formula, space group, system, measured, functional, result
BeCd3Te4, "I-42m, No. 121", -, -, r2SCAN+SOC, calculated minimum direct energy gap 1.387 eV
SrHf4(AsO4)6, R-3, -, -, r2SCAN, conduction-band effective mass 0.60 mₑ
NaEuAlH6, F-43m, -, -, r2SCAN, formation energy from the elements -0.4 eV per atom
SeTi2, "P63/mmc, No. 194", -, SeTi2 (Pnnm): volume 16.46 Å³/atom (diffraction), LDA, volume 17 Å3/atom
Li4NiO6Ru, "C2, No. 5", -, -, r2SCAN, Neel temperature 131 K; mean-field transition temperature T_MF 253 K; spin-wave bandwidth 131 meV; speed of the fastest magnons 16 km s⁻¹; spin-wave velocity along the slowest direction 5.5 km s⁻¹
Ga6NZr10(10-11), "P-31m, No. 162", terminated by Zr over ZrGa, -, r2SCAN, workfunction 3.5 eV
Al4NiO8Zn, "R3m, No. 160", -, -, r2SCAN+U, bulk modulus K 212 GPa
Fe4PS7, "R3, No. 146", -, -, r2SCAN, formation energy from the elements -0.5 eV per atom
Pb7S8Sn, "Fm-3m, No. 225", -, -, MACE-MPA-0 (machine-learned potential), G_H 24.74 GPa; Young's modulus (Voigt–Reuss–Hill average) 63.79 GPa; C11 113.8 GPa; C12 18.80 GPa; C44 15.48 GPa; Poisson's ratio (Voigt–Reuss–Hill average) 0.289
O14Ru3Sr6, "P3, No. 143", -, -, r2SCAN+rVV10, bulk modulus K 55 GPa
NbW4, "I4/m, No. 87", -, -, MACE-MPA-0 (machine-learned potential), G_H 130.1 GPa; Young's modulus (Voigt–Reuss–Hill average) 345.2 GPa; C11 515.7 GPa; C12 256.4 GPa; C13 220.3 GPa; C33 557.2 GPa
CaSi2O5, P-1, holes, -, HSE06 + SOC, 900 K Seebeck coefficient when doped to 1e+18 carriers per cubic centimeter 772 μV/K; 900 K Seebeck coefficient when doped to 1e+19 carriers per cubic centimeter 574 μV/K; 900 K Seebeck coefficient when doped to 1e+20 carriers per cubic centimeter 375 μV/K; 900 K Seebeck coefficient when doped to 1e+21 carriers per cubic centimeter 178 μV/K
O7Si2SrZr, "C2, No. 5", -, -, r2SCAN, conduction-band density-of-states effective mass 3.4 mₑ; effective density of states for electrons at T = 300 K 1.6e+20 cm⁻³; energy separation to the next conduction band 0.12 eV; hole effective mass m_p* 4.0 mₑ; valence-band density-of-states effective mass 4.5 mₑ; N_V (300 K) 2.4e+20 cm⁻³
Hf4N3Si, "P63/mmc, No. 194", -, -, r2SCAN, 5d-projected local density of states at the Fermi level per eV per hafnium atom 0.49; 3p-projected local density of states at the Fermi level per eV per silicon atom 0.37; 2p-projected local density of states at the Fermi level per eV per nitrogen atom 0.11
Sc5Si2As, I4/mcm, -, -, r2SCAN, ω_p 2.21 eV; RMS Fermi velocity 2.23 ×10⁵ m/s; ρλ 24.5 ×10⁻¹⁶ Ω m²; minimum unscreened plasma frequency 1.73 eV; Drude plasma energy (maximum over directions) 2.41 eV; best-axis ρλ 21.0 ×10⁻¹⁶ Ω m²
Te3Ti, "P21/m, No. 11", no spin, -, r2SCAN+rVV10, ρ_calc 6.56 g cm⁻³; cohesive energy E_c 3.69 eV per atom; total density of states (TDOS) at E_F 0.338 per eV per atom
Cu2O3Sr, "Cmmm, No. 65", -, -, AM05, mean density of states in a window of roughly ±0.4 eV centred on E_F 0.314 states/eV per atom
F6K3Pd, "P21/c, No. 14", -, -, r2SCAN, conduction-band effective mass 14.00 mₑ
SrAg6Ga2, P4/mmm, -, -, r2SCAN, bulk modulus K 72 GPa
C8LuMo4Sc3, "P-3m1, No. 164", -, -, PBEsol with the coupling to phonons, linear specific heat coefficient 54.24 mJ/(mol K²)
Ag6Al5Zn, "C2/m, No. 12", -, -, r2SCAN, DOS at the Fermi level 0.23 per eV per atom
Sc3Pt7Si4, C2/m, -, -, r2SCAN, 44 component of the elastic stiffness tensor in Voigt notation 76.1 GPa; 55 component of the elastic stiffness tensor in Voigt notation 77.4 GPa; 66 component of the elastic stiffness tensor in Voigt notation 84.8 GPa; 15 component of the elastic stiffness tensor in Voigt notation -3.8 GPa; 25 component of the elastic stiffness tensor in Voigt notation 6.4 GPa; 35 component of the elastic stiffness tensor in Voigt notation 20.0 GPa
CdMgTe4Zn2, "I-42m, No. 121", -, -, r2SCAN + SOC, intrinsic conductivity per unit relaxation time (σ/τ) at T = 900 K 0.00021 ×10¹⁸ per Ω m s
Mn3O8Te, "C2/m, No. 12", -, -, r2SCAN+U+rVV10, conduction-band effective mass at 20° from [101] 0.67 mₑ; conduction-band effective mass along b 1.9 mₑ